{"formula": "RuOF₂", "sg": "Cc, monoclinic", "xc": "r²SCAN", "maximum on-site magnetic moment [μ_B]": 0.64, "spontaneous magnetization [T]": 0.00, "magnetic energy difference ΔE = E_other − E_FM (lowest-energy other order) [meV per magnetic atom]": -56}
{"formula": "cubic MnSrO₃", "xc": "r2SCAN+U", "maximum on-site magnetic moment [μ_B]": 2.51, "spontaneous magnetization [T]": 0.00, "magnetic energy difference ΔE = E_other − E_FM (lowest-energy other order) [meV per magnetic atom]": -75, "experiment": "ordered moment 2.6 μB (for Mn, 77 K, neutron diffraction)"}
{"formula": "Ru₃As₂", "sg": "P1̄, triclinic", "xc": "r2SCAN+rVV10", "maximum on-site magnetic moment [μ_B]": 0.31, "spontaneous magnetization [T]": 0.00, "absolute spin polarisation at the Fermi level [%]": 0.00, "magnetic energy difference ΔE = E_other − E_FM (lowest-energy other order) [meV per magnetic atom]": -8}
{"formula": "V₇NbTe₈", "sg": "C2/m, monoclinic", "xc": "r2SCAN+rVV10", "maximum on-site magnetic moment [μ_B]": 2.55, "spontaneous magnetization [T]": 0.00}
{"formula": "CoFe₅", "sg": "P4/mmm, tetragonal", "xc": "r²SCAN", "maximum on-site magnetic moment [μ_B]": 2.90, "spontaneous magnetization [T]": 2.54, "absolute spin polarisation at the Fermi level [%]": 53, "magnetic energy difference ΔE = E_other − E_FM (lowest-energy other order) [meV per magnetic atom]": 250}
{"formula": "Pt₂Tc", "sg": "Immm, orthorhombic", "xc": "r²SCAN", "remark": "the magnetic order is undecided", "maximum on-site magnetic moment [μ_B]": 0.43, "spontaneous magnetization [T]": 0.00, "absolute spin polarisation at the Fermi level [%]": 0.00, "magnetic energy difference ΔE = E_other − E_FM (lowest-energy other order) [meV per magnetic atom]": -3}
{"formula": "Fe₂Mn₁₃", "sg": "P4̄2₁m, tetragonal", "xc": "r²SCAN", "maximum on-site magnetic moment [μ_B]": 3.59, "spontaneous magnetization [T]": 0.01, "absolute spin polarisation at the Fermi level [%]": 16}
{"formula": "V₂ScO₆", "sg": "P1, triclinic", "xc": "r2SCAN+U", "maximum on-site magnetic moment [μ_B]": 0.73, "spontaneous magnetization [T]": 0.12, "magnetic energy difference ΔE = E_other − E_FM (lowest-energy other order) [meV per magnetic atom]": 5}
{"formula": "NiBiO₃", "sg": "P2₁/c, monoclinic", "xc": "r²SCAN", "remark": "the magnetic order is undecided", "maximum on-site magnetic moment [μ_B]": 1.39, "spontaneous magnetization [T]": 0.21, "absolute spin polarisation at the Fermi level [%]": 22, "magnetic energy difference ΔE = E_other − E_FM (lowest-energy other order) [meV per magnetic atom]": 2, "experiment": "NiBiO3 (P-1): ordered moment 1.76 μB (for Ni, 5 K, neutron powder diffraction)"}
{"formula": "Al₂NbTi₂", "sg": "Pnma, orthorhombic", "xc": "r²SCAN", "maximum on-site magnetic moment [μ_B]": 0.42, "spontaneous magnetization [T]": 0.00, "absolute spin polarisation at the Fermi level [%]": 0.00, "magnetic energy difference ΔE = E_other − E_FM (lowest-energy other order) [meV per magnetic atom]": -8}
{"formula": "Mn₂Sc₃Si₃", "sg": "Cmcm, orthorhombic", "xc": "r²SCAN", "maximum on-site magnetic moment [μ_B]": 3.13, "spontaneous magnetization [T]": 0.00, "absolute spin polarisation at the Fermi level [%]": 0.00, "magnetic energy difference ΔE = E_other − E_FM (lowest-energy other order) [meV per magnetic atom]": -58.8}
{"formula": "PtNiFe₇Ta₃", "sg": "P3m1, trigonal", "xc": "r²SCAN", "maximum on-site magnetic moment [μ_B]": 2.55, "spontaneous magnetization [T]": 0.00, "absolute spin polarisation at the Fermi level [%]": 0.00, "magnetic energy difference ΔE = E_other − E_FM (lowest-energy other order) [meV per magnetic atom]": -11}
{"formula": "columbite-type V₂NiO₆", "xc": "r2SCAN+U", "remark": "the magnetic order is undecided", "maximum on-site magnetic moment [μ_B]": 1.67, "spontaneous magnetization [T]": 0.26, "magnetic energy difference ΔE = E_other − E_FM (lowest-energy other order) [meV per magnetic atom]": 0.0}
{"formula": "Ir₂AlO₆", "sg": "P321, trigonal", "xc": "r²SCAN", "remark": "the magnetic order is undecided", "maximum on-site magnetic moment [μ_B]": 0.33, "spontaneous magnetization [T]": 0.21, "absolute spin polarisation at the Fermi level [%]": 45, "magnetic energy difference ΔE = E_other − E_FM (lowest-energy other order) [meV per magnetic atom]": 0.0}
{"formula": "Co₄MgTb", "sg": "F4̄3m, cubic", "xc": "r²SCAN", "remark": "4f moments left out", "maximum on-site magnetic moment [μ_B]": 1.71, "spontaneous magnetization [T]": 0.75, "absolute spin polarisation at the Fermi level [%]": 65, "magnetic energy difference ΔE = E_other − E_FM (lowest-energy other order) [meV per magnetic atom]": 61, "experiment": "saturation moment per atom 0.4667 μB (powder, 10 K, saturation magnetization)"}
{"formula": "Ga₁₆Co₇Hf₆", "sg": "Fm3̄m, cubic", "xc": "r²SCAN", "maximum on-site magnetic moment [μ_B]": 0.70, "spontaneous magnetization [T]": 0.12, "absolute spin polarisation at the Fermi level [%]": 49}
{"formula": "VMgF₅", "sg": "C2/c, monoclinic", "xc": "r2SCAN+U", "maximum on-site magnetic moment [μ_B]": 1.51, "spontaneous magnetization [T]": 0.00, "magnetic energy difference ΔE = E_other − E_FM (lowest-energy other order) [meV per magnetic atom]": -1}
{"formula": "ZnYbTlCl₇", "sg": "P1̄, triclinic", "xc": "r²SCAN", "remark": "the magnetic order is undecided", "maximum on-site magnetic moment [μ_B]": 0.87, "spontaneous magnetization [T]": 0.02, "magnetic energy difference ΔE = E_other − E_FM (lowest-energy other order) [meV per magnetic atom]": -2}
{"formula": "ZrY₄Si", "sg": "C2/m, monoclinic", "xc": "r²SCAN", "maximum on-site magnetic moment [μ_B]": 0.47, "spontaneous magnetization [T]": 0.00, "absolute spin polarisation at the Fermi level [%]": 1}
{"formula": "Y4CoSi2", "sg": "I4/mmm", "xc": "r²SCAN", "maximum on-site magnetic moment [μ_B]": 1.47, "spontaneous magnetization [T]": 0.00, "absolute spin polarisation at the Fermi level [%]": 0.00, "magnetic energy difference ΔE = E_other − E_FM (lowest-energy other order) [meV per magnetic atom]": -5}
{"formula": "Y₃Gd₂SrKO₅Cl₆", "sg": "Cm, monoclinic", "xc": "HSE06", "maximum on-site magnetic moment [μ_B]": 6.88, "spontaneous magnetization [T]": 0.00, "magnetic energy difference ΔE = E_other − E_FM (lowest-energy other order) [meV per magnetic atom]": -21}
{"formula": "NiCu₂SiO₅", "sg": "C2/m, monoclinic", "xc": "r2SCAN+U", "maximum on-site magnetic moment [μ_B]": 1.71, "spontaneous magnetization [T]": 0.00, "magnetic energy difference ΔE = E_other − E_FM (lowest-energy other order) [meV per magnetic atom]": -6}
{"formula": "ScHf", "sg": "P-6m2", "xc": "r²SCAN", "remark": "the magnetic order is undecided", "maximum on-site magnetic moment [μ_B]": 0.11, "spontaneous magnetization [T]": 0.05, "absolute spin polarisation at the Fermi level [%]": 1, "magnetic energy difference ΔE = E_other − E_FM (lowest-energy other order) [meV per magnetic atom]": 2}
{"formula": "In₂Ba₆O", "sg": "P2₁/c, monoclinic", "xc": "r²SCAN", "remark": "the magnetic order is undecided", "maximum on-site magnetic moment [μ_B]": 0.02, "spontaneous magnetization [T]": 0.03, "absolute spin polarisation at the Fermi level [%]": 7}